In3NAs2 [I-4m2] by PBEsol => lowest zone-center optical phonon frequency (negative if imaginary) 39.33 cm-1, mean coefficient of linear thermal expansion at room temperature 5.255 ×10⁻⁶ K⁻¹, Grüneisen constant γ at room temperature 0.692, CP(T = 300 K) 138.12 J/(mol K), absolute entropy at 298.15 K 209.76 J/(mol K)
ordered GaP0.5As0.5 [P-4m2, tetragonal] by PBEsol => lowest zone-center optical phonon frequency (negative if imaginary) 70.08 cm-1, mean coefficient of linear thermal expansion at room temperature 5.664 ×10⁻⁶ K⁻¹, Grüneisen constant γ at room temperature 0.743, CP(T = 300 K) 45.32 J/(mol K), absolute entropy at 298.15 K 59.24 J/(mol K) [measured: GaP0.5As0.5 (alloy, F-43m): linear thermal expansion coefficient 5.91 10⁻⁶/K (lattice constant measurements)]
TlSe-type TlInTe2 by PET-OMAD-S (machine-learned potential) => lowest zone-center optical phonon frequency (negative if imaginary) 22.23 cm-1, mean coefficient of linear thermal expansion at room temperature 29.47 ×10⁻⁶ K⁻¹, α⊥c(300 K) 32.85 ×10⁻⁶ K⁻¹, linear expansion coefficient α∥c at room temperature 22.71 ×10⁻⁶ K⁻¹, Grüneisen constant γ at room temperature 1.589, CP(T = 300 K) 102.28 J/(mol K)
AgAl [R-3m, rhombohedral] by PET-OMAD-S (machine-learned potential) => lowest zone-center optical phonon frequency (negative if imaginary) 66.32 cm-1, mean coefficient of linear thermal expansion at room temperature 17.44 ×10⁻⁶ K⁻¹, Grüneisen constant γ at room temperature 2.094, CP(T = 300 K) 48.64 J/(mol K), absolute entropy at 298.15 K 69.60 J/(mol K)
tetragonal PtS by PBEsol => lowest zone-center optical phonon frequency (negative if imaginary) 107.6 cm-1, mean coefficient of linear thermal expansion at room temperature 3.387 ×10⁻⁶ K⁻¹, α⊥c(300 K) 2.494 ×10⁻⁶ K⁻¹, linear expansion coefficient α∥c at room temperature 5.172 ×10⁻⁶ K⁻¹, Grüneisen constant γ at room temperature 0.720, CP(T = 300 K) 43.16 J/(mol K) [measured: heat capacity 43.4 J/(mol K) (298.15 K, evaluated table of thermochemical data)]
anatase TiO2, at 2.5 GPa by PET-OMAD-S (machine-learned potential) => lowest zone-center optical phonon frequency (negative if imaginary) 132.9 cm-1, mean coefficient of linear thermal expansion at room temperature 4.103 ×10⁻⁶ K⁻¹, Grüneisen constant γ at room temperature 0.837, CP(T = 300 K) 55.89 J/(mol K), absolute entropy at 298.15 K 51.72 J/(mol K) [measured: TiO2 (anatase, I41/amd) at ambient pressure: linear thermal expansion coefficient 10.2 10⁻⁶/K (polycrystal), heat capacity 56.7 J/(mol K) (298 K), standard entropy 49.92 J/(mol K) (298 K); TiO2 (rutile, P42/mnm) at ambient pressure: Grüneisen parameter 1.28]
Al2BSb3 [P3m1, trigonal] by PBEsol => lowest zone-center optical phonon frequency (negative if imaginary) 43.12 cm-1, mean coefficient of linear thermal expansion at room temperature 5.012 ×10⁻⁶ K⁻¹, Grüneisen constant γ at room temperature 0.639, CP(T = 300 K) 132.60 J/(mol K), absolute entropy at 298.15 K 181.50 J/(mol K)
Heusler LiAg2Sn by PBEsol => lowest zone-center optical phonon frequency (negative if imaginary) 88.53 cm-1, mean coefficient of linear thermal expansion at room temperature 23.24 ×10⁻⁶ K⁻¹, Grüneisen constant γ at room temperature 2.318, CP(T = 300 K) 99.92 J/(mol K), absolute entropy at 298.15 K 169.08 J/(mol K)
HfNiGe [F-43m] by PBEsol => lowest zone-center optical phonon frequency (negative if imaginary) 200.1 cm-1, mean coefficient of linear thermal expansion at room temperature 7.635 ×10⁻⁶ K⁻¹, Grüneisen constant γ at room temperature 1.522, CP(T = 300 K) 70.44 J/(mol K), absolute entropy at 298.15 K 91.23 J/(mol K), birefringence (ne − no) 0.000
hexagonal close-packed Ti by PBEsol => lowest zone-center optical phonon frequency (negative if imaginary) 127.3 cm-1, mean coefficient of linear thermal expansion at room temperature 7.402 ×10⁻⁶ K⁻¹, Grüneisen constant γ at room temperature 1.097, CP(T = 300 K) 24.31 J/(mol K), absolute entropy at 298.15 K 31.75 J/(mol K) [measured: linear thermal expansion coefficient 8.2 10⁻⁶/K (α (hcp), 273 to 373 K), Grüneisen parameter 1.18, heat capacity 24.9 J/(mol K) (alpha, hexagonal, 288 K, commercially pure), standard entropy 30.7 J/(mol K) (298.15 K, evaluated compilation)]
InScN2 [R3m] by PET-OMAD-S (machine-learned potential) => lowest zone-center optical phonon frequency (negative if imaginary) 102.2 cm-1, mean coefficient of linear thermal expansion at room temperature 3.935 ×10⁻⁶ K⁻¹, Grüneisen constant γ at room temperature 0.749, CP(T = 300 K) 76.96 J/(mol K), absolute entropy at 298.15 K 79.08 J/(mol K)
rutile-type RuO2 by PBEsol => lowest zone-center optical phonon frequency (negative if imaginary) 179.2 cm-1, mean coefficient of linear thermal expansion at room temperature 3.142 ×10⁻⁶ K⁻¹, Grüneisen constant γ at room temperature 0.889, CP(T = 300 K) 55.23 J/(mol K), absolute entropy at 298.15 K 48.09 J/(mol K) [measured: linear thermal expansion coefficient 3.6 10⁻⁶/K (polycrystal, 293 K), heat capacity 56.5 J/(mol K) (298 K)]
geversite (PtSb2) by PBEsol => lowest zone-center optical phonon frequency (negative if imaginary) 74.01 cm-1, mean coefficient of linear thermal expansion at room temperature 7.981 ×10⁻⁶ K⁻¹, Grüneisen constant γ at room temperature 1.636, CP(T = 300 K) 72.96 J/(mol K), absolute entropy at 298.15 K 111.09 J/(mol K) [measured: heat capacity 68.6 J/(mol K) (298.15 K)]
akimotoite (MgSiO3) [R-3, rhombohedral], at 3 GPa by PET-OMAD-S (machine-learned potential) => lowest zone-center optical phonon frequency (negative if imaginary) 285.9 cm-1, mean coefficient of linear thermal expansion at room temperature 6.221 ×10⁻⁶ K⁻¹, α⊥c(300 K) 5.889 ×10⁻⁶ K⁻¹, linear expansion coefficient α∥c at room temperature 6.885 ×10⁻⁶ K⁻¹, Grüneisen constant γ at room temperature 1.289, CP(T = 300 K) 79.80 J/(mol K) [measured: MgSiO3 (R-3) at ambient pressure: linear thermal expansion coefficient 8.13 10⁻⁶/K (298 to 876 K, X-ray cell volumes); MgSiO3 (enstatite, Pbca) at ambient pressure: Grüneisen parameter 1.23 (300 K); MgSiO3 (ilmenite, R-3) at ambient pressure: linear thermal expansion coefficient 10 10⁻⁶/K (along c, 298 to 876 K), heat capacity 78 J/(mol K) (300 K)]
TlYTe2 [R-3m, rhombohedral] by PBEsol => lowest zone-center optical phonon frequency (negative if imaginary) 48.08 cm-1, mean coefficient of linear thermal expansion at room temperature 17.95 ×10⁻⁶ K⁻¹, α⊥c(300 K) 15.04 ×10⁻⁶ K⁻¹, linear expansion coefficient α∥c at room temperature 23.77 ×10⁻⁶ K⁻¹, Grüneisen constant γ at room temperature 1.579, CP(T = 300 K) 100.44 J/(mol K)
ScGaN2 [R-3m] by PET-OMAD-S (machine-learned potential) => lowest zone-center optical phonon frequency (negative if imaginary) 147.0 cm-1, mean coefficient of linear thermal expansion at room temperature 9.118 ×10⁻⁶ K⁻¹, α⊥c(300 K) 9.956 ×10⁻⁶ K⁻¹, linear expansion coefficient α∥c at room temperature 7.443 ×10⁻⁶ K⁻¹, Grüneisen constant γ at room temperature 1.903, CP(T = 300 K) 78.88 J/(mol K)
CuAu-I Al0.5Ga0.5As by PBEsol => lowest zone-center optical phonon frequency (negative if imaginary) 83.26 cm-1, mean coefficient of linear thermal expansion at room temperature 4.875 ×10⁻⁶ K⁻¹, Grüneisen constant γ at room temperature 0.627, CP(T = 300 K) 45.46 J/(mol K), absolute entropy at 298.15 K 60.98 J/(mol K)
2H-AgGaO2 [P63/mmc] by PBEsol => lowest zone-center optical phonon frequency (negative if imaginary) 39.61 cm-1, mean coefficient of linear thermal expansion at room temperature 8.022 ×10⁻⁶ K⁻¹, α⊥c(300 K) 10.22 ×10⁻⁶ K⁻¹, linear expansion coefficient α∥c at room temperature 3.629 ×10⁻⁶ K⁻¹, Grüneisen constant γ at room temperature 1.310, CP(T = 300 K) 80.64 J/(mol K)
LaRh2Si2 [I4/mmm, tetragonal] by PET-OMAD-S (machine-learned potential) => lowest zone-center optical phonon frequency (negative if imaginary) 118.0 cm-1, mean coefficient of linear thermal expansion at room temperature 4.933 ×10⁻⁶ K⁻¹, Grüneisen constant γ at room temperature 0.871, CP(T = 300 K) 113.60 J/(mol K), absolute entropy at 298.15 K 145.55 J/(mol K)
YRu2P2 [I4/mmm] by PBEsol => lowest zone-center optical phonon frequency (negative if imaginary) 113.3 cm-1, mean coefficient of linear thermal expansion at room temperature 8.290 ×10⁻⁶ K⁻¹, Grüneisen constant γ at room temperature 1.841, CP(T = 300 K) 113.15 J/(mol K), absolute entropy at 298.15 K 130.75 J/(mol K)
TiAlN2 [I-42d, tetragonal] by PET-OMAD-S (machine-learned potential) => lowest zone-center optical phonon frequency (negative if imaginary) 179.3 cm-1, mean coefficient of linear thermal expansion at room temperature 3.264 ×10⁻⁶ K⁻¹, Grüneisen constant γ at room temperature 0.733, CP(T = 300 K) 70.40 J/(mol K), absolute entropy at 298.15 K 56.48 J/(mol K)
Zr2Fe [I4/mcm, tetragonal] by PBEsol => lowest zone-center optical phonon frequency (negative if imaginary) 70.16 cm-1, mean coefficient of linear thermal expansion at room temperature 6.601 ×10⁻⁶ K⁻¹, Grüneisen constant γ at room temperature 1.159, CP(T = 300 K) 74.07 J/(mol K), absolute entropy at 298.15 K 107.22 J/(mol K)
rhombohedral Al4C3, at 15 GPa by PBEsol => lowest zone-center optical phonon frequency (negative if imaginary) 164.9 cm-1, mean coefficient of linear thermal expansion at room temperature 3.757 ×10⁻⁶ K⁻¹, α⊥c(300 K) 3.291 ×10⁻⁶ K⁻¹, linear expansion coefficient α∥c at room temperature 4.689 ×10⁻⁶ K⁻¹, Grüneisen constant γ at room temperature 1.027, CP(T = 300 K) 109.13 J/(mol K) [measured: Al4C3 (R-3m) at ambient pressure: heat capacity 116.8 J/(mol K) (powder, 298.15 K, adiabatic calorimetry)]
HfPdPb [F-43m, cubic] by PET-OMAD-S (machine-learned potential) => lowest zone-center optical phonon frequency (negative if imaginary) 124.9 cm-1, mean coefficient of linear thermal expansion at room temperature 10.54 ×10⁻⁶ K⁻¹, Grüneisen constant γ at room temperature 1.969, CP(T = 300 K) 73.80 J/(mol K), absolute entropy at 298.15 K 121.35 J/(mol K)